At the DFT-r2SCAN level, lead gadolinium selenide (PbGd2Se4) (I-42d) shows a crystallographic density Dx of 7.82 g/cm³, a decomposition energy (negative if stable) of 55 meV atom⁻¹ and a cohesive energy of 4.67 eV per atom. According to DFT-r2SCAN, orthorhombic sodium perchlorate (Cmcm) has a crystallographic density Dx of 2.57 g/cm³, a decomposition energy (negative if stable) of 66 meV atom⁻¹ and a cohesive energy of 2.94 eV per atom. In the lab, it shows a density of 2.5 g/cm³ (orthorhombic, single crystal) and a cohesive energy of 2.818 eV per atom. According to DFT-PBE, hafnium tungsten silicide (Hf3W2Si3) (P63/mcm) has a crystallographic density Dx of 12.25 g/cm³, a decomposition energy (negative if stable) of 63 meV atom⁻¹, a cohesive energy of 6.81 eV per atom and a Fermi-level density of states of 0.37 per eV per atom. According to DFT-r2SCAN, ReFeAl4 (Cmmm) has a crystallographic density Dx of 7.06 g/cm³, a cohesive energy of 4.68 eV per atom and a Fermi-level density of states of 0.282 per eV per atom. According to DFT-r2SCAN, Cs2GeSe3 (C2/m) has a crystallographic density Dx of 4.11 g/cm³ and a cohesive energy of 3.21 eV per atom. Experimentally, Cs2GeSe3 (monoclinic) has a density of 4.248 g/cm³ (calculated from X-ray cell). According to r2SCAN+U+rVV10, manganese vanadium chloride (Mn2VCl6) (P-31m) has a crystallographic density Dx of 3.21 g/cm³. According to DFT-PBE, lanthanum platinum iodide (La2PtI2) (P-3m1) has a crystallographic density Dx of 6.21 g/cm³, a cohesive energy of 4.68 eV per atom and a Fermi-level density of states of 0.24 per eV per atom. According to DFT-PBE, intermetallic ThRuBi (F-43m) has a crystallographic density Dx of 11.41 g/cm³, a decomposition energy (negative if stable) of 74 meV atom⁻¹, a cohesive energy of 5.58 eV per atom and a Fermi-level density of states of 2.17 per eV per atom. At the DFT-r2SCAN level, CaCoO2 (Fd-3m) shows a crystallographic density Dx of 4.77 g/cm³, a decomposition energy (negative if stable) of 124 meV atom⁻¹ and a cohesive energy of 5.20 eV per atom. At the DFT-r2SCAN level, Ca2PbH2 (I4/mmm) shows a crystallographic density Dx of 4.93 g/cm³, a decomposition energy (negative if stable) of -40 meV atom⁻¹, a cohesive energy of 3.04 eV per atom and a Fermi-level density of states of 0.11 per eV per atom. According to DFT-r2SCAN, radium lead oxide (Ra3PbO5) (P4/ncc) has a crystallographic density Dx of 8.43 g/cm³, a decomposition energy (negative if stable) of 60 meV atom⁻¹ and a cohesive energy of 4.53 eV per atom. At the r2SCAN+rVV10 level, WSeS (tungsten sulfoselenide) (P-3m1) shows a crystallographic density Dx of 8.32 g/cm³, a decomposition energy (negative if stable) of 18 meV atom⁻¹ and a cohesive energy of 5.47 eV per atom. At the DFT-PBEsol level, intermetallic Li7Ba2Zn (Imm2) shows a crystallographic density Dx of 2.40 g/cm³ and a Fermi-level density of states of 0.78 per eV per atom. At the r2SCAN+rVV10 level, Ca3Mg2Cu2As4 (P-3m1) shows a crystallographic density Dx of 4.28 g/cm³, a decomposition energy (negative if stable) of 11 meV atom⁻¹ and a cohesive energy of 3.82 eV per atom. According to DFT-r2SCAN, Ru2HfIn (Fm-3m) has a crystallographic density Dx of 12.42 g/cm³, a cohesive energy of 5.83 eV per atom and a Fermi-level density of states of 0.949 per eV per atom. At the DFT-PBE level, Sr2BiI (R-3m) shows a crystallographic density Dx of 5.05 g/cm³, a decomposition energy (negative if stable) of -31 meV atom⁻¹ and a cohesive energy of 3.01 eV per atom. According to DFT-PBEsol, HfGeO4 (hafnium germanate) (Cmmm) has a crystallographic density Dx of 7.983 g/cm³, a mean nearest-neighbour distance of 1.937 Å, a lattice parameter along the a axis of 6.500 Å, a cell length b of 6.627 Å and a unit cell dimension c of 3.043 Å. At the DFT-r2SCAN level, Na7Pd4As (P4/mmm) shows a crystallographic density Dx of 3.33 g/cm³, a decomposition energy (negative if stable) of 191 meV atom⁻¹, a cohesive energy of 2.32 eV per atom and a Fermi-level density of states of 0.37 per eV per atom. At the DFT-r2SCAN level, TaC (P63/mmc) shows a crystallographic density Dx of 14.20 g/cm³, a decomposition energy (negative if stable) of 52 meV atom⁻¹, a cohesive energy of 8.42 eV per atom and a Fermi-level density of states of 0.29 per eV per atom. In experiments on TaC (cubic, Fm-3m), the cohesive energy is 8.51 eV per atom (atomization energy from thermochemical data at 298 K). In experiments on TaC (fcc, Fm-3m), the density is 14.5 g/cm³. At the r2SCAN+D4 level, zinc gallium selenide (ZnGa5Se6) (P-3m1) shows a crystallographic density Dx of 5.01 g/cm³ and a decomposition energy (negative if stable) of 38 meV atom⁻¹. At the DFT-PBEsol level, alpha-NaFeO2-type potassium bismuth sulfide shows a crystallographic density Dx of 4.872 g/cm³, a mean nearest-neighbour distance of 2.916 Å, a lattice parameter along the a axis of 4.090 Å, a unit cell dimension c of 22.03 Å and a ⟨dNN⟩ (K site, 6-fold coordination) of 3.164 Å. Experimentally, it has a = 4.13, c = 22.095 Å (293 K, synchrotron powder diffraction). At the DFT-r2SCAN level, TiVGaN (P-3m1) shows a crystallographic density Dx of 6.21 g/cm³, a decomposition energy (negative if stable) of 35 meV atom⁻¹, a cohesive energy of 5.34 eV per atom and a Fermi-level density of states of 0.45 per eV per atom. At the DFT-r2SCAN level, RbHClF (Pmn21) shows a crystallographic density Dx of 2.58 g/cm³ and a decomposition energy (negative if stable) of 0 meV atom⁻¹. At the r2SCAN+rVV10 level, NaNiO2 (sodium nickel oxide) (Pmmn) shows a crystallographic density Dx of 4.87 g/cm³, a decomposition energy (negative if stable) of 8 meV atom⁻¹ and a cohesive energy of 4.37 eV per atom. Experiment gives NaNiO2 (monoclinic low-temperature form, C2/m) a density of 4.72 g/cm³.